Calculations on rhombohedral intermetallic Zr2Nb3Re (#166) with DFT-r2SCAN yield an atomic volume of 19 Å³ per atom.

With r2SCAN+U, we obtain for NaBiMn2O6 (R3) a density of 6.80 g/cm³ and a N(EF) of 0.05 per eV per atom.

Calculations on orthorhombic intermetallic ScPtAl2 (#63) with DFT-r2SCAN yield an atomic volume of 17 Å³ per atom.

With PW91, we obtain for cubic intermetallic WRe (#221) a DOS near EF (about ±0.2 eV) of 0.875 states/eV per atom, a direction-averaged Drude plasma frequency of 8.760 eV and a direction-averaged ρλ of 4.809 10⁻¹⁶ Ω m².

Calculations on alpha-quartz SiO2 (#154) with GLLB-SC yield a calculated Eg (direct) of 9.919 eV. Experimentally, SiO2 (P42/mnm) has an optical gap of 8.75 eV (single crystal, 290 K, optical absorption threshold).

Calculations on rhombohedral BaTiO3 with GW (G₀W₀@PBE) yield a calculated energy band gap of 3.8 eV. In the lab, BaTiO3 (P4mm) shows a band gap of 3.2 eV.

Calculations on monoclinic KCaGeS3 (#8) with DFT-r2SCAN yield a formation energy per atom of -1.4 eV/atom.

With DFT-r2SCAN, we obtain for fcc Cu (-2.25% biaxial strain in the (001) plane, other dimensions held) a DOS near EF (about ±0.2 eV) of 0.277 states/eV per atom, a Fermi-surface average of vF of 11.54 10⁵ m/s, a direction-averaged Drude plasma frequency of 9.487 eV, a ħω_p,ab of 9.482 eV, a Drude plasma energy ħω_p along the c axis of 9.498 eV and a direction-averaged ρλ of 6.355 10⁻¹⁶ Ω m². As measured, unstrained Cu (Fm-3m) has a plasma energy of 8.8 eV (Drude fit to optical data) and a plasma energy of 8.88 eV (Drude fit to measured dielectric function).

With RPBE, we obtain for the (010) surface of orthorhombic intermetallic Th2Ir2Pb (#65) (remark: on the Th side of (010), nearest to Ir) a DFT-RPBE N2 dissociation barrier starting from the gas-phase molecule of 1.15 eV, an activation barrier Ea for N2(ads) dissociation calculated with the RPBE functional of 1.29 eV, a DFT-RPBE transition state energy for dissociative chemisorption of N2 of 1.15 eV and a final-state energy EFS for N2 dissociation (adjacent fragments, RPBE) of -0.44 eV.

With DFT-r2SCAN, we obtain for TiCH (F-43m) (element: Ti) an average screening-induced shift of the titanium 2p3/2 level of 0.62 eV.

With r2SCAN+U, we obtain for monoclinic LiFeSi2O6 (#4) a density of 1.82 g/cm³ and an energy relative to competing phases of 127 meV atom⁻¹.

With DFT-r2SCAN, we obtain for cubic NaSrZrSbO6 (#216) a density of 5.31 g/cm³, an energy relative to competing phases of 7 meV atom⁻¹ and a cohesive energy Ec of 5.50 eV/atom.

With DFT-r2SCAN, we obtain for trigonal Sn2ZnO3 (tin zinc oxide) (#164) a DOS near EF (about ±0.2 eV) of 0.127 states/eV per atom.

Calculations on hexagonal ZrNi4B (zirconium nickel boride) (#191) with DFT-r2SCAN yield a magnetization M of 0.0 Bohr magnetons per atom.

With PBEsol+DMFT at 600 K with a fixed double counting, paramagnetic, we obtain for triclinic NiCoFe2Se8 (nickel cobalt iron selenide) (#2) (double counting: fixed, kelvin: 600) an energy gap from paramagnetic DMFT of 0.0 eV, a DMFT quasiparticle mass enhancement m*/mb of 1.9, a DMFT-calculated electronic heat capacity coefficient per f.u. of 42.5 mJ/(mol K²), a max. long-lived local moment mz (DMFT, PM phase) of 0.7 μB and a maximum DMFT instantaneous local moment √⟨m_z²⟩ of 1.62 μB.

With DFT (LDA), we obtain for fcc Ta a density of states at the Fermi level of 1.193 states/eV per atom and a Fermi-surface average of vF of 5.895 10⁵ m/s.

With DFT-PBEsol, we obtain for hexagonal LaLuO3 (lanthanum lutetium oxide) (#187) a static refractive index n(0) averaged over directions of 1.933 and an extraordinary minus ordinary refractive index of 0.278.

With DFT-r2SCAN, we obtain for hexagonal V2CrB6 (vanadium chromium boride) (#191) a formation energy per atom of -0.6 eV/atom.

With mBJ, we obtain for rhombohedral Na3SbSeS3 (#160) (-1.5% biaxial strain in the (0001) plane) a reciprocal of the direction-averaged inverse hole effective mass of 1.154 m0.

With DFT-r2SCAN, we obtain for FeSi (Pnma) a maximum magnetic moment on an individual atom of 1.88 μB, a net magnetization of 0.00 T, an absolute spin polarisation at the Fermi level of 0.0 % and an E(lowest non-FM order) − E(FM) of -25 meV per magnetic atom. In the lab, FeSi (phase not stated) shows a saturation moment per atom of 0.1 μB (5 K, disordered alloy, per Fe atom, magnetisation measurements).

Calculations on L10 PtZn with anisotropic Eliashberg theory in PBEsol yield a superconducting critical temperature Tc (anisotropic Migdal–Eliashberg) of 0.0 K.

Calculations on cubic intermetallic GdIr4Sn (#216) with DFT-r2SCAN yield a density of 16.36 g/cm³, an energy relative to competing phases of 167 meV atom⁻¹, a cohesive energy Ec of 6.29 eV/atom and a N(EF) of 1.17 per eV per atom.

Calculations on GeSi with a thickness of 1.05 µm and a doping concentration of 1 × 10¹⁵ cm⁻³ with VASP (mBJ) yield a breakdown voltage of 31.4 V, a drift velocity of electrons at breakdown of 0.781 10⁷ cm/s and an electric field F at αh = 10⁴ cm⁻¹ of 0.316 MV/cm.

Calculations on the (110) surface of cubic AgSe (silver selenide) (#216) (6.3 Å film) with PW91 (remark: doubtful: it includes the strain energy of another functional's geometry) yield a surface energy γ of 0.3 J/m2.

With r2SCAN+rVV10, we obtain for zinc-blende LiI a static dielectric constant of 5. In experiments on LiI (Fm-3m), the static permittivity is 16.85.

With GW (G₀W₀@r2SCAN), we obtain for cubic Ca2Sn (Fm-3m) (start: r²SCAN) a calculated energy band gap of 1.3 eV. In experiments on Ca2Sn (Pnma), the band gap is 0.9 eV (298 K, from conductivity slope or optical absorption edge, not stated which).

With vdW-DF3-opt2, we obtain for trigonal CdPO3 (#162) a density of 4.52 g/cm³ and an energy relative to competing phases of 260 meV atom⁻¹.

With r2SCAN+D4, we obtain for AgCN (R3m) an atomic volume of 17 Å³ per atom.

Calculations on trigonal Na2PtI6 (sodium platinum iodide) (#149) with r2SCAN+rVV10 with independent particles and r2SCAN+rVV10's gap, where absorption reaches 1 per μm (remark: by direct transitions alone, 0.19 eV above the indirect gap) yield a threshold energy hν for an absorption coefficient of 1 per micron of 1.21 eV.

Calculations on hexagonal Ti5Ge3 (titanium germanide) (#193) with DFT-r2SCAN yield a formation energy per atom of -0.8 eV/atom. When Ti5Ge3 (P63/mcm) is measured, the formation enthalpy is -558 kJ/mol (by the third law with an estimated entropy, at 298 K, by Knudsen effusion mass spectrometry).

Calculations on tetragonal LiHg2InTe4 (lithium mercury indium telluride) (#121) with PBEsol, of the electrons alone, at long wavelengths yield a refractive index (RI) of 3.311 and a refractive index anisotropy (Δn) of 0.024.

With BEEF-vdW, we obtain for SrReO3 (Imma) an atomic volume of 13 Å³ per atom.